DFT results

Crystal & Space group & System & Functional & Remark & Result & measured \\
\hline
WCoGe & P31m & As substituting for Ge (9-fold site), 1 in 9 & HSE06 & doubtful: the cells may be in different spin or electronic states, so their differences needn't come from the stated change & substitution energy E_sub -0.29 eV & - \\
RuIrTe6 & P-1 & - & r2SCAN+rVV10 & - & color coordinate L* 76; CIELAB a* -1; b* -5; metric chroma C*_ab 5 & - \\
Zn4Ni5Mo & P4/mmm, no. 123 & - & r²SCAN & - & ΔE_f -0.20 eV per atom & - \\
Ni4MnSi2Ge4 & I-42m, no. 121 & - & r2SCAN+rVV10 & - & DOS near E_F (about ±0.4 eV) 0.380 states/eV per atom; spin polarisation of the electronic states near the Fermi level -11.21 %; maximum local spin moment 4.188 Bohr magnetons & - \\
tetragonal zircon BiVO4 & I41/amd & - & rVV10 & - & shear modulus (isotropic average) 34.0 GPa; isotropic Young's modulus 92.9 GPa; Poisson's ratio of a randomly oriented polycrystal 0.366; stiffness matrix element C11 197 GPa; stiffness matrix element C12 41.4 GPa; stiffness matrix element C13 83.5 GPa & - \\
Na2Pb3I8 & C2/m & - & r2SCAN+rVV10 & - & zz component of the Na electric-field-gradient tensor in its principal axis system 0.22 ×10²¹ V/m²; (V_xx − V_yy)/V_zz at the Na site 0.13; Na quadrupolar coupling constant C_Q (absolute value) 0.562 MHz; highest Na NQR frequency 0.282 MHz & - \\
CsCdP & P4/nmm & - & PBEsol & - & lowest zone-center optical phonon frequency (negative if imaginary) 57.83 1/cm & - \\
VTaO4 & P2/c, no. 13 & at T = 600 K & r2SCAN+U & - & frequency at which the normalised accumulated lattice thermal conductivity reaches 50% 70 1/cm; frequency at which the normalised accumulated lattice thermal conductivity reaches 90% 288 1/cm & - \\
SnInNi2 & Pmm2, no. 25 & neutral Sn vacancy (site 2 of 3), 24-site supercell & HSE06 & - & DOS near E_F (about ±0.4 eV) 0.386 states/eV per atom & - \\
NiCe & Pm-3m, no. 221 & - & r²SCAN & - & K_0 87 GPa & NiCe (Cmcm): bulk modulus 25 GPa (295 K, powder X-ray diffraction under pressure) \\
C3H9ClN4O7 & P-1, no. 2 & - & r2SCAN+rVV10 & - & 44 component of the elastic stiffness tensor in Voigt notation 7.9 GPa; 55 component of the elastic stiffness tensor in Voigt notation 6.7 GPa; 66 component of the elastic stiffness tensor in Voigt notation 6.6 GPa; 14 component of the elastic stiffness tensor in Voigt notation -1.6 GPa; 15 component of the elastic stiffness tensor in Voigt notation -1.2 GPa; 16 component of the elastic stiffness tensor in Voigt notation -2.7 GPa & - \\
ordered GaP0.6Sb0.4 & I-4m2, no. 119 & with the lattice vectors of Al5P3Sb2 & r²SCAN & - & mean nearest-neighbour (NN) spacing 2.457 Å; average distance from the Ga site to its 4 nearest neighbors 2.493 Å & - \\
ordered Hg0.5Zn0.5Te & Cm, no. 8 & - & r2SCAN + SOC & The undoped crystal's own electrons and holes change the coefficient by 10 μV/K or more up to 10¹⁸ per cm³ at 600 K and up to 10¹⁹ at 900 K, and the second set's often at heavier doping and lower temperature too. Those values, of which some even have their sign reversed, hang on the gap, and on giving electrons and holes the same relaxation time. r2SCAN usually makes a gap too narrow. HSE06 gives these bands a gap of 0.72 eV & intrinsic electrical conductivity in the most conductive direction divided by the relaxation time at 300 K 0.0019 ×10¹⁸ per Ω m s; intrinsic electrical conductivity in the most conductive direction divided by the relaxation time at 600 K 0.11 ×10¹⁸ per Ω m s; intrinsic electrical conductivity in the most conductive direction divided by the relaxation time at 900 K 0.52 ×10¹⁸ per Ω m s; undoped electrical conductivity over relaxation time along the second principal axis at 300 K 0.0016 ×10¹⁸ per Ω m s; undoped electrical conductivity over relaxation time along the second principal axis at 600 K 0.10 ×10¹⁸ per Ω m s; undoped electrical conductivity over relaxation time along the second principal axis at 900 K 0.48 ×10¹⁸ per Ω m s & - \\
Ir6SrGe3Si & P-6m2, no. 187 & - & r²SCAN & - & mean Sr Bader volume 15.7 Å3; mean Ir Bader volume 18.3 Å3; mean Ge Bader volume 13.1 Å3; mean Si Bader volume 7.2 Å3 & - \\
melilite-type Be2Ho2SiO7 & - & - & r²SCAN & - & shear elastic modulus 99.4 GPa; E 251 GPa; ν 0.26; theoretical density 6.52 g/cc; B 177 GPa; universal anisotropic index 0.11 & - \\
MnCa3Cl8 & R-3m, no. 166 & - & r2SCAN+U+rVV10 & - & mean Ca Bader volume 13.1 Å3; mean Mn Bader volume 11.7 Å3; mean Cl Bader volume 32.6 Å3 & - \\
TiPd5Sb & P4/mmm & - & r²SCAN & - & real part of the dielectric function at 633 nm -0.73; imaginary part of the dielectric function at 633 nm 44 & - \\
HfRbF5 & Cmce, no. 64 & interstitial H, defect formation energy minimized over growth conditions & r2SCAN with HSE06 band edges & - & formation energy for E_F in the middle of the band gap 1.11 eV & - \\
Np2OBr8 & Immm, no. 71 & - & r2SCAN+rVV10 & - & magnetization 0.12 T & - \\
MoKRb2F6 & Fm-3m, no. 225 & - & r2SCAN+U & has imaginary modes & lowest phonon frequency ω_min (imaginary shown as negative) -77 1/cm; highest phonon frequency ω_max 546 1/cm & - \\
Al3Fe2Y3O12 garnet & - & - & r2SCAN+U & - & energy above hull (E_hull) 5 meV/atom; theoretical density 4.77 g/cc & - \\
CaTi4(PO4)6 & R-3 & (0001) surface, ending in Ti over 3 O, from the bulk band edges & HSE06 & - & surface electron affinity 4.41 eV & - \\
ZnCu2SiTe2S2 & C2, no. 5 & S vacancy & r2SCAN with HSE06 band edges & - & trap level E_t − E_v (0/−) 1.10 eV; trap depth E_c − E_t (0/−) 0.68 eV; trap level E_t − E_v (−/2−) 1.50 eV; trap depth E_c − E_t (−/2−) 0.28 eV & - \\
AgYbGe & P-62m, no. 189 & - & optB86b-vdW & - & net magnetization 0.00 Bohr magnetons per atom & - \\
Sc2O3(110) [Ia-3] deposited on Ca3SnO(110) [Pm-3m] & - & - & r2SCAN+rVV10 & - & interface separation energy 1.21 J m⁻²; shortest nearest-neighbour distance across the interface 2.19 Å; interfacial dipole energy -0.22 eV & - \\
Pt2SbTe2 & P63/mmc & 121Sb Mössbauer spectrum & r2SCAN+rVV10 & - & Sb isomer shift relative to InSb 0.18 mm/s; Mössbauer quadrupole coupling of antimony -4.69 mm/s; zz component of the Sb electric-field-gradient tensor in its principal axis system 10.7 ×10²¹ V/m²; (V_xx − V_yy)/V_zz at the Sb site 0.00 & - \\
CuBiF6 & Fm-3m, no. 225 & - & r²SCAN & - & calculated VBM–CBM gap 0.60 eV & - \\
Zr3Bi2Sb & Cmcm & -4.5% uniaxial strain along [010] & LDA & - & DOS near E_F (about ±0.4 eV) 0.678 states/eV per atom & - \\
SnIrNiMg & I-4m2, no. 119 & - & r²SCAN & - & calculated E_g^SOC 0.00 eV & - \\
Al3S4 & P-43m, no. 215 & - & HSE06 & doubtful: it includes the strain energy of another functional's geometry & energy relative to the C2/m phase 39.99 meV/atom & - \\
F-43m CdTe(100) on Fm-3m RbCl(100) & - & - & r2SCAN+rVV10 with HSE06 band edges & - & valence-band edge of CdTe above that of RbCl 2.67 eV; conduction-band edge of CdTe above that of RbCl -2.33 eV & - \\
Mn(HSO4)2·H2O & P21/c, no. 14 & - & r2SCAN+U+rVV10 & - & maximum local spin magnetic moment μ_spin within a sphere 4.28 Bohr magnetons; energy of the lowest competing magnetic order relative to the lowest altermagnetic order -0.2 meV per magnetic atom & - \\